First-principles data

Calculations on Hf_{Si}-Li_{i} in alpha-quartz SiO2 with r2SCAN (remark: the host may rearrange around Hf_Si–Li_i(-1); the host may rearrange around Li_i(-1)) yield a binding energy of the complex (energy cost of separating the pair) for Hf_{Si}⁰ + Li_{i}⁻¹ → (Hf_{Si}–Li_{i})⁻¹ of 1.18 eV.
Calculations on tetragonal SrFeC (space group No. 129) with r2SCAN+rVV10 yield a minimum iron–carbon bond distance d_min of 1.95 Å and a minimum strontium–carbon bond distance d_min of 3.02 Å.
With r2SCAN, we obtain for orthorhombic BiIrS (space group No. 29) a C11 of 277 GPa, a C12 of 72.0 GPa, a C13 of 69.4 GPa, a C22 of 280 GPa, a C23 of 71.0 GPa and a C33 of 269 GPa.
Measurements on WB2 (P63/mmc) find a = 2.986, c = 13.887 Å (polycrystal, Guinier X-ray powder diffraction). Calculations on omega-WB2 with LAK yield an a-axis lattice constant of 3.019 Å and a cell parameter along the c axis of 14.085 Å.